When PbFe12O19 (magnetoplumbite, P63/mmc, 64 atoms per cell) is measured, the unit cell volume is 694 Å³.

When ZnTiO3 (ilmenite, R-3, hexagonal axes, Z = 6) is measured, the unit cell volume is 311 Å³.

When Nb3Ge (A15, Pm-3n, 8 atoms per cell, unirradiated, as-deposited, partially disordered) is measured, the unit cell volume is 136 Å³.

When UCo (Ba, I213, Z = 8) is measured, the unit cell volume is 256 Å³.

When LaCuW2O8 (P-1, 24 atoms per cell, diffraction) is measured, the unit cell volume is 324 Å³.

Researchers measured MnHg (α, CsCl type, Pm-3m, 2 atoms per cell) and found that its unit cell volume is 37 Å³.

Researchers measured Fe2SiO4 (ahrensite, Fd-3m, 56 atoms per cell) and found that its unit cell volume is 558 Å³.

Researchers measured YBe13 (NaZn13 type, Fm-3c, 112 atoms per cell) and found that its unit cell volume is 1070 Å³.

When (NH4)2SeBr6 (K2PtCl6 type, Fm-3m, Z = 4) is measured, the unit cell volume is 1140 Å³.

When H4C5SNClO3 (P21/c, 60 atoms per cell, 293 K, diffraction) is measured, the unit cell volume is 665 Å³.

When Lu2CdS4 (Fd-3m, Z = 8, diffraction) is measured, the unit cell volume is 1310 Å³.

When LuB2Ru (Pnma, Z = 4, diffraction) is measured, the unit cell volume is 191 Å³.

When RbBe4B3O9 (Pnma, 68 atoms per cell, 295 K, diffraction) is measured, the unit cell volume is 710 Å³.

Researchers measured Eu3Fe5O12 (garnet, Ia-3d, 160 atoms per cell) and found that its unit cell volume is 1950 Å³.

When YbMn2Sb2 (P-3m1, 5 atoms per cell, X-ray diffraction) is measured, the unit cell volume is 132 Å³.

When GdAl3 (SnNi3 type, P63/mmc, 8 atoms per cell, X-ray diffraction) is measured, the unit cell volume is 158 Å³.

Researchers measured BeTl2F4 (Pnma, 28 atoms per cell, 300 K, diffraction) and found that its unit cell volume is 476 Å³.

Researchers measured LiNiO2 (layered, hexagonal, R-3m, hexagonal axes, Z = 3) and found that its unit cell volume is 102 Å³.

When TiO2 (rutile, P42/mnm, 6 atoms per cell, powder, 295 K, Guinier X-ray diffraction) is measured, the unit cell volume is 63 Å³.

When MoO3 (orthorhombic alpha-MoO3, Pnma, 16 atoms per cell, powder, the setting, XRD Rietveld refinement) is measured, the unit cell volume is 203 Å³.

Researchers measured Cr2GeC (MAX phase, P63/mmc, Z = 2) and found that its unit cell volume is 91 Å³.

When Yb(FeGe)6 (P6/mmm, 13 atoms per cell, powder X-ray diffraction) is measured, the unit cell volume is 182 Å³.

Researchers measured Zn3Mo2O9 (P21/m, Z = 2, diffraction) and found that its unit cell volume is 411 Å³.

When Ba3Sb2O6 (P-1, Z = 3, diffraction) is measured, the unit cell volume is 668 Å³.

Researchers measured BaMo2P4O16 (P21/c, 46 atoms per cell, diffraction) and found that its unit cell volume is 606 Å³.

Researchers measured Mn3PtN (Pm-3m, Z = 1, diffraction) and found that its unit cell volume is 63 Å³.

Researchers measured MnSbPt (F-43m, 12 atoms per cell, 295 K, powder X-ray diffraction) and found that its unit cell volume is 241 Å³.

Researchers measured Co3S4 (linnaeite, Fd-3m, Z = 8) and found that its unit cell volume is 832 Å³.

When Ba3GaS4Br (Pnma, Z = 4, 153 K, diffraction) is measured, the unit cell volume is 992 Å³.

When Y2SiBe2O7 (P-421m, Z = 2, X-ray diffraction) is measured, the unit cell volume is 252 Å³.

When LaNiGa2 (orthorhombic BaCuSn2 type, Cmcm, 16 atoms per cell, 100 K, Cmcm setting, single crystal X-ray diffraction) is measured, the unit cell volume is 318 Å³.

When C5H4NS (P21/c, 44 atoms per cell, 153 K, diffraction) is measured, the unit cell volume is 481 Å³.